Simulation summary

Task: estimate the r2SCAN+rVV10 result for monoclinic Ga₃InMg₄Sb₄Se₄ [Pm, No. 6].
Answer: compression modulus 50 GPa

Task: estimate the PBEsol result for Nb2RhSi2 [P4/mbm].
Answer: compression modulus 219 GPa

Task: estimate the r2SCAN+rVV10 result for C14H24Br3CoN4 [P-1].
Answer: compression modulus 16 GPa

Q: What does r²SCAN give for rhombohedral AgPtPd₂Sc₄ [R3̄m, No. 166]?
A: The compression modulus is 118 GPa.

Task: estimate the r²SCAN result for cubic Al₄Ag₂₇Ir [Pm3̄m, No. 221].
Answer: compression modulus 112 GPa

Q: What does r2SCAN+rVV10 give for Bi2Te3 [P21/m]?
A: The compression modulus is 26 GPa.
Measurements on Bi2Te3 (R-3m) find a bulk modulus of 28.1 GPa (powder, equation-of-state fit below 3.2 GPa).

Q: What does r²SCAN give for LaCoGa [P21/c]?
A: The compression modulus is 71 GPa.

Q: What does r²SCAN give for triclinic Fe₂Mn₁₃ [P1̄, No. 2]?
A: The compression modulus is 84 GPa.

Q: What does r2SCAN+rVV10 give for Rb3OI [P63/mmc]?
A: The compression modulus is 17 GPa.

Task: estimate the MACE-MPA-0 (machine-learned potential) result for tetragonal Ag₃PdLa₄ [P4/mmm, No. 123].
Answer: compression modulus 50 GPa

Q: What does EAM (force field) give for rhombohedral Ag₂AuPt [R3̄m, No. 166] (superlattice, 1/1 stacking)?
A: The compression modulus is 156 GPa.

Task: estimate the MACE-MPA-0 (machine-learned potential) result for trigonal Ti₅Hf₄Ni₉ [P31m, No. 157].
Answer: compression modulus 133 GPa

Q: What does r²SCAN give for hexagonal RhScAs [P6̄2m, No. 189]?
A: The compression modulus is 158 GPa.

Task: estimate the r²SCAN result for monoclinic Cu₇Zr₂ [C2/m, No. 12].
Answer: compression modulus 152 GPa

Task: estimate the PET-MAD-S 1.6 (machine-learned potential) result for RbLiZrF6 [P312].
Answer: compression modulus 28 GPa

Task: estimate the r²SCAN result for monoclinic ZnMgS₂ [Cm, No. 8].
Answer: compression modulus 68 GPa